First-principles data

compound	symmetry	case	method	calculated energy band gap [eV]	lab value
NiPd5Si3	I-4m2	-1.5% uniaxial strain along [100]	HSEsol	0.00	-
SiP	P-3m1, No. 164	-	LDA	0.00	SiP (Cmc21): band gap = 1.71 eV
C20H10O2	C2/c	-	HSE	2.55	-
SrSbBr	P2_1/m, No. 11	-	HSE	0.00	-